Simulation summary

According to r²SCAN, Li₂BeGeO₄ [I-4, No. 82] has a heat of formation of -2.35 eV per atom.
At the r²SCAN level, Mn₂CoGe [Imm2, No. 44] (remark: metallic, and in good metals electrons carry most of the heat) shows a Pugh ratio (K/G) of 2.64, a longitudinal speed of sound of 4.74 km s⁻¹, a shear sound velocity of 2.38 km s⁻¹, a vm of 2.67 km s⁻¹, a Debye temperature (ΘD) of 337 K and a theoretical minimum κL of 0.95 W/mK.
According to HSE, K₃Cr(PO₄)₂ [C2/m, No. 12] has a largest sphere-integrated Cr moment magnitude of 2.48 μ_B.
According to r²SCAN, TiNb3C4 [Cmmm] has a bulk modulus K of 300 GPa.
According to r²SCAN, LaAgF4 [P4/mmm] has a me* of 0.57 m₀.
According to optPBE-vdW, Cs₆Na₃Ir₃OCl₁₇ [P1, No. 1] has a largest atomic spin magnetic moment of 0.416 μ_B.
At the r²SCAN+U level, CaNi₂TeO₆ [R3, No. 146] (T = 600 K) shows a phononic part of the thermal conductivity of 3.7 W/mK, an isotopically pure lattice thermal conductivity of 3.7 W/mK, a polycrystalline lattice thermal conductivity (100 nm grain size) of 2.8 W/mK, a phonon thermal diffusivity of 1.1 mm²/s, a constant-volume volumetric heat capacity ρc_v of 3.35 MJ/(m³ K) and an anharmonic phonon linewidth as a percentage of phonon frequency (weighted by heat capacity) of 3.9.
According to r²SCAN, TiTa₃ [Amm2, No. 38] has a ρ of 13.76 g/cc, an energy above the convex hull of competing phases of 45 meV atom⁻¹, an E_coh per atom of 7.10 eV per atom and an electronic density of states at the Fermi level N(EF) of 1.21 per eV per atom.
At the r²SCAN+D4 level, GeSb₂Te₄ [R3m, No. 160] shows a heat of formation of -0.10 eV per atom. As measured, GeSb2Te4 (phase not stated) has a formation enthalpy of -92 kJ/mol.
At the HSE06+SOC level, holes in BiSb3Te3S3 [Cm] shows a peak relaxation-time-normalized power factor at 300 K of 6.9 ×10¹⁰ W/(m K² s), a peak relaxation-time-normalized power factor at 600 K of 18 ×10¹⁰ W/(m K² s) and a peak relaxation-time-normalized power factor at 900 K of 27 ×10¹⁰ W/(m K² s).
According to r²SCAN, NbCoGa₂ [P4/mmm, No. 123] has a net magnetic moment μ of 0.00 Bohr magnetons per atom.
At the GGA-PBEsol level, ordered In₀.₂₅Ga₀.₇₅N [Pmm2, No. 25] shows a lowest zone-centre optic mode frequency (negative when imaginary) of 110.0 1/cm, a mean κ_lat (T = 300 K) of 82.78 W/mK and a κl,avg (300 K, no isotope scattering) of 93.54 W/mK. Measurements on In0.25Ga0.75N (alloy, P63mc) find a thermal conductivity of 2.8 W/(m K) (film, 608 nm, 295 K, time-domain thermoreflectance).
According to HSE, a random substitutional alloy of La₃Nb₀.₂Sb₀.₈O₇ [Cmcm, No. 63] has a calculated band gap in the presence of spin-orbit coupling of 4.79 eV, a calculated minimum vertical gap between the valence and conduction bands of 5.07 eV and a calculated band-gap bowing of -1.43 eV.
According to r²SCAN, Sr₃Al₂N₄ [Pnna, No. 52] (T = 600 K) has a phonon thermal conductivity along the a axis of 1.6 W/mK, a lattice thermal conductivity κl in the b direction of 3.7 W/mK and a c-axis lattice thermal conductivity of 1.5 W/mK.
At the LAK level, TlSe-type TlInSe₂ shows a rigidity modulus μ of the isotropic aggregate of 10.6 GPa, a polycrystalline elastic modulus E of 27.7 GPa, a polycrystalline Poisson's ratio ν of 0.309, a C11 of 34.6 GPa, a C12 of 15.8 GPa and a C13 of 13.0 GPa. In experiments on it, the C11 is 42.11 GPa (single crystal, ultrasonic pulse-echo overlap), the C12 is 12.59 GPa (single crystal, ultrasonic pulse-echo overlap) and the C13 is 8.93 GPa (single crystal, ultrasonic pulse-echo overlap).
At the TASK level, C₃₈H₂₂ [P2₁/c, No. 14] (under an applied pressure of 0.5 GPa) shows a hole effective mass mh* harmonically averaged over directions of 3.231 m₀.
At the r²SCAN level, WFe₃ [P4/mmm, No. 123] shows a Js of 1.55 T and a spin polarization at EF of 20 %.
According to r²SCAN, Pt7Ga2Sn [I4/mmm] has an average Bader charge of Pt of -0.44 e, an average Bader charge of Ga of 0.91 e and an average Bader charge of Sn of 1.27 e.
At the r²SCAN level, the Pd₅GaP(100) surface [P4/mmm, No. 123] (Pd₃P-terminated, with Pd₂Ga beneath) shows a vacuum work function of 4.97 eV.
At the r²SCAN+U level, CeYbAl₂O₆ [Imm2, No. 44] shows an Yb 4f electron count per atom (filled states) of 13.3, a DOS-weighted average of E − EF over occupied Yb 4f states of -1.46 eV, an Al 3p electron count per atom (filled states) of 0.6, a DOS-weighted average of E − EF over occupied Al 3p states of -5.80 eV, an O 2p electron count per atom (filled states) of 5.0 and a DOS-weighted average of E − EF over occupied O 2p states of -4.12 eV.
At the r²SCAN level, Cu₃Li [Pm-3m, No. 221] shows a heat of formation of -0.01 eV per atom.
At the r²SCAN with HSE06 band edges level, substitutional Mo on the Ta site in Ta₂Ni₃S₈ [Pbam, No. 55] (remark: further charges may be stable) shows a ZPL (h⁺ capture at q = 0) of 0.88 eV, a reorganisation energy λ for hole capture by a centre of charge 0 of 0.05 eV, an emission peak energy for radiative hole capture in charge state 0 of 0.84 eV and a spectral width of the emission at T = 300 K (h⁺ capture, initial q = 0) of 0.11 eV.
According to r²SCAN+rVV10, a F-43m ZnS(110)/F-43m AgI(110) junction has an interface separation energy of 0.282 J m⁻², a shortest nearest-neighbour distance across the interface of 2.53 Å and an interfacial dipole shift of 0.0388 eV.
According to r²SCAN, CaHf2Ni9 [R-3m] has an electronic density of states at the Fermi level N(EF) of 0.78 per eV per atom.